DFT results

At the r2SCAN level, Cu2TlAlS4 in I-42m shows a V/N of 20.2 A^3/atom.

At the PBEsol level, InBSb2 in P-4m2 (-1.6% uniaxial deformation along [001]) shows a V/N of 25.2 A^3/atom.

According to r2SCAN, Ba11(CN2)2N6 in P42/mnm has a V/N of 23.6 A^3/atom.

According to r2SCAN, BaIn2O4 in P21/m has a V/N of 15.7 A^3/atom. Experiment gives BaIn2O4 (P21/c) a volume of 14.68 Å³/atom (diffraction).

At the PBEsol level, Au6Ga in R-3 (at 5 GPa) shows a V/N of 16.7 A^3/atom.

At the r2SCAN level, GdLaO3 in P63/mmc shows a V/N of 17.4 A^3/atom.

At the r²SCAN+rVV10 level, CsTlGeTe5 in I4/mcm shows a V/N of 34.6 A^3/atom.

At the r2SCAN level, BaSr2 in R-3m shows a V/N of 59.8 A^3/atom.

At the MACE-MPA-0 (machine-learned potential) level, NbMo7 in Im-3m shows a V/N of 16.0 A^3/atom.

According to PBEsol, Ti6Si2B in P-62m has a V/N of 14.3 A^3/atom. Experiment gives it a volume of 14.86 Å³/atom (diffraction).

According to r2SCAN, YHfTiIr2 in I-4m2 has a V/N of 20.4 A^3/atom.

At the r2SCAN level, Ni2InAs in Pmmn shows a V/N of 15.4 A^3/atom.